First-principles data

## AgCu2GaTe4 (I-42m), +2% biaxial strain in the (001) plane
r2SCAN results
V/N: 27.8 Å3/atom

## Al4P2AsSb (P-42m, No. 111)
r2SCAN results
V/N: 23.1 Å3/atom

## Sn2Pb2Se2STe (Cm, No. 8)
HSE06 results
V/N: 29.2 Å3/atom

## ZrTi2MoZn2 (Cmmm), -1.5% uniaxial strain along [001]
HSE06 results
V/N: 16.6 Å3/atom

## AgCuHgSnTe4 (I-4), at 6 GPa
r2SCAN results
V/N: 28.9 Å3/atom

## AuPd2 (Immm, No. 71)
r2SCAN results
V/N: 15.8 Å3/atom

## vanadium diselenide (R-3m, No. 166)
r²SCAN+rVV10 results
V/N: 21.0 Å3/atom

## VB2O5 (Amm2, No. 38)
r²SCAN+U results
V/N: 10.4 Å3/atom

## C16H8F4I2N2O2 (P-1, No. 2)
r²SCAN+rVV10 results
V/N: 12.3 Å3/atom
expt.: volume = 12.67 Å³/atom (90 K, diffraction)

## Pt2Si3 (P-4c2, No. 116)
r2SCAN results
V/N: 15.5 Å3/atom

## CuZr3N (Cmcm, No. 63)
r2SCAN results
V/N: 16.6 Å3/atom

## Hf3AlLaSr5Ge2O18 (P21/m, No. 11)
r2SCAN results
V/N: 12.3 Å3/atom

## Sr5Se7 (P-1, No. 2)
r²SCAN+rVV10 results
V/N: 31.4 Å3/atom

## C6O2F4 (P21/c)
r²SCAN+D4 results
V/N: 11.8 Å3/atom
expt.: volume = 12.27 Å³/atom (100 K, diffraction)

## Pt2Fe (Immm, No. 71)
EAM (force field) results
remark: doubtful: it relaxed to a cell whose proportions differ from the given one's by over 8%
V/N: 13.5 Å3/atom

## Ag2La6ON (P21/c, No. 14)
r²SCAN+rVV10 results
V/N: 25.6 Å3/atom

## Na2HgTe (Fm-3m)
HSE06 results
V/N: 27.9 Å3/atom

## Al3Y3AgCuZn (P-6)
PBEsol results
V/N: 19.6 Å3/atom

## W2Ba3O9 (R-3m, No. 166)
r2SCAN results
V/N: 14.2 Å3/atom
expt.: W2Ba3O9 (R-3c): volume = 14.77 Å³/atom (diffraction)

## ZnLaAs2 (P4/nmm, No. 129)
r2SCAN results
V/N: 22.3 Å3/atom

## CdMg3O4 (Pmmm, No. 47)
PBEsol results
V/N: 10.4 Å3/atom

## AgPtScMg (F-43m, No. 216)
LDA results
V/N: 16.7 Å3/atom

## PtNiCo2Ca4N4 (Fmmm, No. 69)
MACE-MPA-0 (machine-learned potential) results
V/N: 15.4 Å3/atom

## MgTl2F4 (I4/mmm, No. 139)
r2SCAN results
V/N: 16.3 Å3/atom

## FeMnHf2 (P4/mmm, No. 123)
r2SCAN results
V/N: 16.9 Å3/atom

## AlAuZn2Se4 (I-42m, No. 121)
r2SCAN results
V/N: 23.5 Å3/atom

## GaTlO2Cl2 (C2/c, No. 15)
MACE-MPA-0+D3(BJ) (machine-learned potential) results
V/N: 18.9 Å3/atom

## Rh5Mg3Si6 (Pmmn, No. 59)
r2SCAN results
V/N: 14.9 Å3/atom

## Ru2LaB2 (I4/mmm, No. 139)
r²SCAN+SOC results
V/N: 16.1 Å3/atom

## beta-GaO(OH) (Pmn21)
r²SCAN+rVV10 results
V/N: 7.8 Å3/atom
expt.: GaO(OH) (Pnma): volume = 8.19 Å³/atom (diffraction)

## Zr4Mg3 (I4/mmm, No. 139)
r2SCAN results
V/N: 23.1 Å3/atom

## LuLa3O6 (P3m1, No. 156), uniaxial strain ∥ [0001]: +1.2%
PBEsol results
V/N: 15.2 Å3/atom